Calculated properties

* trigonal In₃AlAs₄ (P3m1, #156), +1.5% biaxial strain in the (0001) plane: hybrid DFT (HSE06) average volume per atom 27.6 Å^3/atom
* P63/mmc K3Sb(0001) on 4H SiC(10-10), fit 3: r2SCAN+rVV10 with HSE06 band edges band offset VBM(K₃Sb) − VBM(SiC) -0.0930 eV, band offset CBM(K₃Sb) − CBM(SiC) -2.37 eV
* zircon ScVO₄, (110) surface, 9.6 Å film: DFT (r2SCAN) computed bandgap energy 2.90 eV [measured: bulk ScVO4 (I41/amd): optical gap = 3.49 eV (77 K, lowest band of the luminescence excitation spectrum)]
* UAgCu4 (F-43m), In substituting for Ag, 25% In: DFT (r2SCAN) (remark: not the ground state; doubtful: the cell isn't fully relaxed) density of states within about 0.4 eV of the Fermi energy 0.714 states/eV per atom, spin polarization near the Fermi level 45.14 %, M_tot per cell 9.078 Bohr magnetons, maximum site-projected spin moment 2.333 Bohr magnetons
* K4SrP2S8 (Ibam): r2SCAN+rVV10 average volume per atom 25.6 Å^3/atom
* monoclinic C₉H₅ClINO (P2₁/c, #14): r2SCAN+rVV10 zz component of the Cl electric-field-gradient tensor in its principal axis system 37.2 ×10²¹ V/m², EFG asymmetry parameter η at the Cl site 0.11, Cl quadrupolar coupling constant C_Q (absolute value) 73.5 MHz, frequency of the uppermost Cl NQR line 36.8 MHz
* Pnma Ru4Si3(010) on Pnnm Pd2B(101): r2SCAN+rVV10 interfacial work of separation 3.59 J/m^2, smallest cross-interface atomic separation 2.11 Å, contact potential difference Φ(Ru₄Si₃) − Φ(Pd₂B) -0.346 eV
* tetragonal Sr₃CaMg₂ (P4/mmm, #123): DFT (r2SCAN) PDOS(E_F) of strontium 4d orbitals per eV per atom of Sr 1.16, PDOS(E_F) of calcium 3d orbitals per eV per atom of Ca 0.70
* monoclinic MgCr₂O₇ (P2₁, #4): DFT (r2SCAN) average electron effective mass 11.00 m_0
* K3Cd2SbO6 (C2/m), Sb on Cd's site: hybrid DFT (HSE06) charge-state transition level (1+/3+) referenced to the VBM 2.05 eV, charge-state transition level (1+/3+) under the CBM 1.28 eV
* monoclinic Ag₂InSe₂S (Cc, #9): r2SCAN+rVV10 plasma frequency ω_p 2.27 eV, rms electron group velocity at E_F 3.12 ×10⁵ m/s, ρ_0λ product 32.1 ×10⁻¹⁶ Ω m², lowest Drude plasma frequency 2.02 eV, maximum plasma frequency 2.69 eV, ρ_0λ along the best axis 22.8 ×10⁻¹⁶ Ω m²
* K6Tl3Cl14 (P3): r2SCAN+rVV10 density-of-states mass of conduction electrons 5.7 m_0, effective density of states at the conduction band edge at 300 K 3.5e+20 cm^-3, ΔE to next CB (same spin) 0.44 eV, m_h 28 m_0, valence-band density-of-states effective mass 9.3 m_0, N_v at 300 K 7.1e+20 cm^-3
* monoclinic Rb₃NdBi₂Se₆ (C2/m, #12): r2SCAN+rVV10 shifted to the HSE06 gap RI (λ = 589 nm, ⊥ ab plane) 2.75, b-axis refractive index at 589 nm 3.14, a-axis refractive index at 589 nm 3.14
* Na(110) on Y2Si2O7(110) (thortveitite structure): r2SCAN+rVV10 (remark: this method failed its lab check) interfacial work of separation 0.57 J/m^2, adhesion work (no more than twice the surface energy of the metal) 0.53 J/m^2, Young's contact angle 0 degrees
* hexagonal Zr₉Mo₄O₃ (P6₃/mmc, #194): DFT (r2SCAN) (remark: without LO-TO splitting) highest-frequency Γ mode without LO–TO splitting 471 cm⁻¹
* orthorhombic PaFe₂B₆ (Immm, #71): DFT (r2SCAN) ρλ along the worst axis 20.5 ×10⁻¹⁶ Ω m², degree of transport spin polarisation -19 %
* monoclinic Sr₂YNbO₆ (C2/m, #12): DFT (r2SCAN) (remark: doubtful) average electron effective mass 0.84 m_0
* tetragonal MgCdSi₂P₄ (I-4, #82), O_P: r2SCAN with HSE06 band edges number of unpaired electrons (q = +1) 0.00, number of unpaired electrons (q = 0) 1, number of unpaired electrons (q = -1) 0.00
* rhombohedral KRuBi₂O₆ (R3, #146), -1.2% biaxial strain in the (0001) plane: PET-OMat-S (machine-learned potential) total energy per atom referenced to zero strain 2.338 meV atom⁻¹, avg. in-plane stress (+ = tension) -1.978 GPa
* Ca9Si4O16(O2) (P21): hybrid DFT (HSE06) net magnetization 0.00 μB per atom
* monoclinic Li₄NiPdO₆ (C2, #5): r2SCAN+U distance between the nearest nickel and oxygen atoms 1.88 Å, distance between the nearest palladium and oxygen atoms 1.99 Å, distance between the nearest lithium and oxygen atoms 2.02 Å
* orthorhombic La₂IrSi₃ (Fmmm, #69): DFT (r2SCAN) electronic density of states at the Fermi level N(E_F) 0.30 per eV per atom
* dolomite-type BaTi(BO₃)₂, V_O: hybrid DFT (HSE06) (remark: further charges may be stable; The perfect crystal gains by a distortion that a defect or a carrier set off in another calculation, so it is probably unstable at 0 K, and these numbers are for the undistorted form) charge-state transition level (1+/2+) referenced to the VBM 3.30 eV, charge-state transition level (1+/2+) under the CBM 0.94 eV
* orthorhombic BaCuScTe₃ (Cmcm, #63), n-type conduction: r2SCAN + SOC (remark: The undoped crystal's own electrons and holes change the coefficient by 10 μV/K or more up to 10¹⁸ per cm³ at 300 K, up to 10¹⁹ at 600 K and up to 10²⁰ at 900 K, and the second set's often at heavier doping and lower temperature too. Those values, of which some even have their sign reversed, hang on the gap, and on giving electrons and holes the same relaxation time. r2SCAN usually makes a gap too narrow. HSE06 gives these bands a gap of 0.60 eV) Seebeck coefficient at 300 K and a carrier concentration of 1e+18 cm⁻³ -432 μV/K, Seebeck coefficient at 300 K and a carrier concentration of 1e+19 cm⁻³ -250 μV/K, Seebeck coefficient at 300 K and a carrier concentration of 1e+20 cm⁻³ -93 μV/K, Seebeck coefficient at 300 K and a carrier concentration of 1e+21 cm⁻³ -29 μV/K
* GeI₂/Bi₂Te₃ heterobilayer: r2SCAN+rVV10 interface binding energy 11.4 meV/Å², interlayer distance d 3.71 Å, interfacial dipole shift -0.0677 eV
* monoclinic PdIn₈Sn₂ (C2/m, #12): DFT (r2SCAN) distance between the nearest palladium and indium atoms 2.80 Å, distance between the nearest indium and tin atoms 3.08 Å
* monoclinic BiBO₃ (P2₁/c, #14): DFT (r2SCAN) elastic constant C46 -24.1 GPa
* tetragonal Fe₂NiB (I-4, #82): DFT (r2SCAN) density of states within about 0.4 eV of the Fermi energy 0.641 states/eV per atom, spin polarization near the Fermi level -50.29 %, maximum site-projected spin moment 2.751 Bohr magnetons
* orthorhombic Ca₂Co₅Ge₄ (Fmmm, #69): DFT (r2SCAN) avg. Bader vol. (Ca) 13.6 Å³, avg. Bader vol. (Co) 15.3 Å³, avg. Bader vol. (Ge) 18.1 Å³
* Ag2HgSiSe2S2 (C2): DFT (r2SCAN) computed bandgap energy 0.65 eV
* tetragonal WPt₃Cu₂ (P4/mmm, #123): DFT (r2SCAN) average volume per atom 14.1 Å^3/atom
* hexagonal Ca₃RhGa₃Ge₂ (P-62m, #189): DFT (r2SCAN) ε_2 at 0.5 eV excluding the intraband (Drude) term 16, ε_2 at 0.75 eV excluding the intraband (Drude) term 9.1, ε_2 at 1 eV excluding the intraband (Drude) term 17, ε_2 at 1.25 eV excluding the intraband (Drude) term 24, ε_2 at 1.5 eV excluding the intraband (Drude) term 25, ε_2 at 2 eV excluding the intraband (Drude) term 20